First-principles data

We ran PBEsol on Na3TaS2Se2 [Fmm2] and found that its lowest ω_opt(Γ) (< 0 if imaginary) is 60.11 1/cm, its ε∞ (isotropic average) is 5.400 and its orientationally averaged refractive index in the long-wavelength limit is 2.324. We ran r2SCAN with HSE06 band edges on the V(O) defect in CsNbB2O6 [Pmn21, no. 31] (under growth conditions most conducive to the defect, on the 2a site at (0, 0.94, 0.39)) (remark: further charges may be stable) and found that its energy of formation for net charge +2 with the electron chemical potential at the VBM is -6.31 eV and its energy of formation for net charge +1 with the electron chemical potential at the VBM is -2.82 eV. When the (110) surface of LiSr4B3N6 [Im-3m] is calculated with r2SCAN+rVV10 (remark: may be polar), the E_surf is 1.44 J m⁻². We ran r²SCAN on the (110) surface of VCr2Mn3 [P4/mmm] (9.9 Å film) and found that its DOS within ~0.2 eV of EF is 0.957 states/eV per atom. When lithium titanyl arsenate [Pnma, no. 62] is calculated with r²SCAN, the average Bader charge of Li is 0.91 e, the average Bader charge of Ti is 2.35 e, the average Bader charge of As is 2.90 e and the average Bader charge of O is -1.23 e. When the (0 1 0) facet of Cs2CaCd2S4 [C2/m, no. 12] (6.3-Å-thick slab) is calculated with HSE06 (remark: doubtful: the cell's symmetry or starting geometry may have kept it from a lower structure), the theoretical lowest direct band-gap energy E_dir is 1.914 eV. We ran GW (G0W0 from HSE06) on CsMn(CN)3 [Fm-3m] and found that its theoretical min. direct gap is 1.67 eV, its theoretical band gap with SOC is 1.32 eV, its separation of the spin-resolved valence band edges Ev↑ and Ev↓ is 0.64 eV, its energy separation between the spin-up and spin-down conduction band minima is 1.21 eV, its Z(VBM) is 0.71 and its Z_CBM is 0.71. We ran r²SCAN on Ca4Cu3Ag [Pmm2, no. 25] and found that its unscreened Drude plasma frequency ħω_p is 4.74 eV, its minimum unscreened plasma energy over polarizations is 3.74 eV, its lowest plasmon energy is 8.73 eV, its LSPR quality factor −ε′/ε″ (λ = 633 nm) is 0.74, its solar absorptance αs (opaque) is 31 % and its VLT (10 nm film) is 42 %. We ran r²SCAN on the V(Ti) (q = 0) defect in Ti3Cu3O [Fd-3m, no. 227] (in the titanium-rich limit) and found that its E_f (unrelaxed) is 2.27 eV and its variation of the total magnetic moment is -2.6 Bohr magnetons. When BaGa2HfCl8 [P2/m, no. 10] is calculated with r2SCAN+rVV10, the conduction-band effective mass is 2.30 m0. We ran r²SCAN on magnesium [I4/mmm, no. 139] (remark: elastically unstable) and found that its second-order elastic constant C11 is 37.0 GPa, its second-order elastic constant C12 is 41.3 GPa, its second-order elastic constant C13 is 37.4 GPa, its second-order elastic constant C33 is 46.6 GPa, its second-order elastic constant C44 is 36.1 GPa and its second-order elastic constant C66 is 36.5 GPa. When LiFe(SeO3)2 [I-42d, no. 122] is calculated with HSE06, the highest Fe on-site moment magnitude within atom-centered spheres is 4.06 Bohr magnetons. We ran r²SCAN on the S(I) defect in SrAcO2I [I4mm, no. 107] (sublattice concentration 1/5) and found that its theoretical largest energy gap near the Fermi level is 2.945 eV and its theoretical HOMO-LUMO energy gap ΔEHL is 0.573 eV. When lithium hydroxide [P4/nmm, no. 129] is calculated with RPBE (remark: it relaxed far from the starting structure), the theoretical min. direct gap is 3.84 eV. When ilmenite-type nickel titanate is calculated with HSE06, the highest Ni on-site moment magnitude within atom-centered spheres is 1.71 Bohr magnetons. Experimentally, it has an ordered moment of 2.25 μB (for Ni). We ran MS-PBEl on the (1 1 0) facet of Ca2LaY [P4mm, no. 99] (7.9-Å-thick slab) (remark: doubtful: it includes the strain energy of another functional's geometry) and found that its E_surf is 0.62 J m⁻². We ran r2SCAN+U on FePdIrO6 [P-31c, no. 163] and found that its 3d-projected local density of states at the Fermi level per eV per iron atom is 0.064, its 4d-projected local density of states at the Fermi level per eV per palladium atom is 0.30, its 5d-projected local density of states at the Fermi level per eV per iridium atom is 0.63 and its 2p-projected local density of states at the Fermi level per eV per oxygen atom is 0.21. When MgS [P42/mnm] is calculated with r²SCAN, the r2SCAN band gap before spin-orbit correction is 4.07 eV. We ran PBEsol on V3WSi2 [Fmm2, no. 42] and found that its E_form is -0.42 eV atom⁻¹. When Ca2Zn5Al3 [P-4m2, no. 115] is calculated with r²SCAN, the absorptive part of the interband relative permittivity at 0.5 eV is 59, the absorptive part of the interband relative permittivity at 0.75 eV is 35, the absorptive part of the interband relative permittivity at 1 eV is 28, the absorptive part of the interband relative permittivity at 1.25 eV is 12, the absorptive part of the interband relative permittivity at 1.5 eV is 14 and the absorptive part of the interband relative permittivity at 2 eV is 19. We ran r2SCAN+rVV10 on SrSn3Sb4 [Pnma, no. 62] and found that its nearest-neighbour Sn–Sb distance is 2.80 Å, its distance between nearest antimony atoms is 2.93 Å and its nearest-neighbour Sr–Sb distance is 3.36 Å. When ThZr2Sn [Cmcm] is calculated with r²SCAN, the ε′(633 nm) is 0.14 and the imaginary relative permittivity (2nk) at 633 nm is 23. When Ag6Zn3F14 [P3, no. 143] is calculated with r²SCAN, the shear modulus of elasticity is 14.6 GPa, the elastic modulus (E) is 40.7 GPa, the lateral contraction ratio ν is 0.39, the density is 6.01 g/cm3, the bulk modulus is 63.4 GPa and the A^U is 0.29. We ran r²SCAN on HfTiGaC [P-3m1] and found that its average volume per atom is 15.0 Å³/atom.